rutile germanium oxide by PBEsol → shear modulus (Hill average) 131.1 GPa, Young's modulus (Hill average) 330.3 GPa, elastic constant C11 289.5 GPa, elastic constant C12 172.1 GPa, elastic constant C13 167.5 GPa [measured: shear modulus 150.8 GPa (rutile structure, 298 K, isotropic average), Young's modulus 378 GPa (tetragonal, isotropic average), C11 337.2 GPa (single crystal, ultrasonics), C12 188.2 GPa (rutile structure, 298 K), C13 187.4 GPa (rutile structure, 298 K)]
zinc-blende gallium(III) phosphide (F-43m, No. 216) by PBEsol → shear modulus (Hill average) 53.20 GPa, Young's modulus (Hill average) 132.0 GPa, elastic constant C11 134.4 GPa, elastic constant C12 60.04 GPa, elastic constant C44 67.64 GPa, Poisson's ratio (Hill average) 0.241 [measured: shear modulus 56.5 GPa, Young's modulus 142 GPa, C11 141.2 GPa (cubic ZnS structure), C12 62.03 GPa, C44 70.5 GPa (single crystal, 298 K), Poisson's ratio 0.31 (single crystal)]
tetragonal HgZn$_2$SSe$_2$ (I-4m2, No. 119) by PET-OMat-S (machine-learned potential) → shear modulus (Hill average) 23.82 GPa, Young's modulus (Hill average) 62.30 GPa, elastic constant C11 89.21 GPa, elastic constant C12 26.27 GPa, elastic constant C13 45.04 GPa, elastic constant C33 74.99 GPa
trigonal Ag$_2$CuTi (P3m1, No. 156) by PET-OMat-S (machine-learned potential) → shear modulus (Hill average) 23.92 GPa, Young's modulus (Hill average) 66.43 GPa, elastic constant C11 130.5 GPa, elastic constant C12 97.20 GPa, elastic constant C13 68.01 GPa, elastic constant C33 169.0 GPa
wurtzite ZnS (P63mc), at 16 GPa by PBEsol → shear modulus (Hill average) 27.34 GPa, Young's modulus (Hill average) 77.16 GPa, elastic constant C11 180.3 GPa, elastic constant C12 130.2 GPa, elastic constant C13 115.1 GPa [measured: ZnS (P63mc) at ambient pressure: shear modulus 33.3 GPa (single crystal), Young's modulus 87.3 GPa (single crystal), C11 131.2 GPa, C12 59 GPa (single crystal, ultrasonic), C13 50.9 GPa]
auricupride (AuCu$_3$) by PET-OMAD-S (machine-learned potential) → shear modulus (Hill average) 48.43 GPa, Young's modulus (Hill average) 131.3 GPa, elastic constant C11 191.4 GPa, elastic constant C12 131.0 GPa, elastic constant C44 66.40 GPa, Poisson's ratio (Hill average) 0.355 [measured: C11 190.7 GPa (fcc, single crystal, ordered), C12 135 GPa (L1_2, single crystal, 298 K), C44 68 GPa (L1_2, single crystal, 298 K); AuCu3 (fcc, Fm-3m): Young's modulus 114.74 GPa (polycrystal)]
cubic MgZnAl$_4$O$_8$ (F-43m, No. 216) by PET-OMAD-S (machine-learned potential) → shear modulus (Hill average) 103.4 GPa, Young's modulus (Hill average) 262.6 GPa, highest zone-centre vibration of the computed cell 741.5 cm⁻¹, energy of mixing from MgAl2O4 and ZnAl2O4 in the Fd-3m structure -1.818 meV/atom, Poisson's ratio (Hill average) 0.270, longitudinal speed of sound in a polycrystal 8.984 km/s
Al3BN2P2 (P-4m2) by MACE-MPA-0+D3(BJ) (machine-learned potential) → shear modulus (Hill average) 71.70 GPa, Young's modulus (Hill average) 182.5 GPa, elastic constant C11 228.3 GPa, elastic constant C12 58.54 GPa, elastic constant C13 107.4 GPa, elastic constant C33 203.6 GPa
D022 NbAl3 (I4/mmm) by PET-OMAD-S (machine-learned potential) → shear modulus (Hill average) 85.36 GPa, Young's modulus (Hill average) 205.1 GPa, highest zone-centre vibration of the computed cell 378.1 cm⁻¹, Poisson's ratio (Hill average) 0.202, longitudinal speed of sound in a polycrystal 7.038 km/s, transverse speed of sound in a polycrystal 4.303 km/s
cubic perovskite magnesium metatitanate by PBE → shear modulus (Hill average) 86.06 GPa, Young's modulus (Hill average) 222.8 GPa, elastic constant C11 333.1 GPa, elastic constant C12 104.3 GPa, elastic constant C44 71.04 GPa
ThCr2Si2-type ScCo$_2$Si$_2$ by PET-OMAD-S (machine-learned potential) → shear modulus (Hill average) 94.51 GPa, Young's modulus (Hill average) 237.4 GPa, elastic constant C11 261.8 GPa, elastic constant C12 111.8 GPa, elastic constant C13 107.2 GPa, elastic constant C33 284.4 GPa
PdPtGe (I-4m2) by PET-OMat-S (machine-learned potential) → shear modulus (Hill average) 38.80 GPa, Young's modulus (Hill average) 107.4 GPa, elastic constant C11 194.8 GPa, elastic constant C12 148.9 GPa, elastic constant C13 136.4 GPa, elastic constant C33 171.9 GPa
rhombohedral Y$_2$ScInN$_4$ (R-3m, No. 166) by PET-OMAD-S (machine-learned potential) → shear modulus (Hill average) 101.4 GPa, Young's modulus (Hill average) 253.2 GPa, elastic constant C11 323.7 GPa, elastic constant C12 100.0 GPa, elastic constant C13 87.90 GPa, elastic constant C33 311.5 GPa
ScAlO3 (Cm) by MACE-MPA-0 (machine-learned potential) → shear modulus (Hill average) 68.07 GPa, Young's modulus (Hill average) 178.5 GPa, Poisson's ratio (Hill average) 0.311, longitudinal speed of sound in a polycrystal 8.294 km/s, transverse speed of sound in a polycrystal 4.342 km/s, elastic Debye temperature 649.5 K [measured: ScAlO3 (perovskite, Pnma): shear modulus 140 GPa (isotropic aggregate value), longitudinal speed of sound 10.08 km/s (isotropic aggregate value), transverse speed of sound 5.72 km/s (isotropic aggregate value)]
B1 lithium chloride by PBE → shear modulus (Hill average) 20.42 GPa, Young's modulus (Hill average) 50.47 GPa, elastic constant C11 52.05 GPa, elastic constant C12 21.81 GPa, elastic constant C44 24.96 GPa [measured: shear modulus 19.3 GPa, Young's modulus 47.97 GPa (NaCl structure, polycrystal, 298 K, Voigt-Reuss-Hill average of single-crystal constants, from single-crystal elastic constants), C11 49.4 GPa (rock-salt, single crystal, 298 K), C12 23.1 GPa (single crystal, 300 K), C44 24.6 GPa (NaCl structure, single crystal, 298 K, adiabatic, ultrasonic)]
rhombohedral TaHfC$_2$ (R-3m, No. 166) by PET-OMAD-S (machine-learned potential) → shear modulus (Hill average) 170.6 GPa, Young's modulus (Hill average) 422.2 GPa, elastic constant C11 483.5 GPa, elastic constant C12 141.4 GPa, elastic constant C13 179.8 GPa, elastic constant C33 445.8 GPa [measured: TaHfC2 (alloy, Fm-3m): Young's modulus 559.3 GPa]